Calculated properties

formula  symmetry  system  method  result  measured
CuTeBr  Fddd  sheet, 2 layers  PBE+D3(BJ)  energy of cleavage 0.41 J m⁻²  -
cubic caesium magnesium fluoride  #221  -  r2SCAN meta-GGA  hole self-trapping energy 1.36 eV; self-trapped hole (STH) level above E_v 4.12 eV  -
trigonal Mo2V3F12  #162  -  r2SCAN+U  D_calc 3.79 g cm⁻³; energy above the convex hull of competing phases 169 meV/atom  -
rhombohedral strontium nitride chloride  #166  -  DFT-LDA  cell volume per atom 21.6 Å³ per atom  volume = 22.81 Å³/atom (diffraction)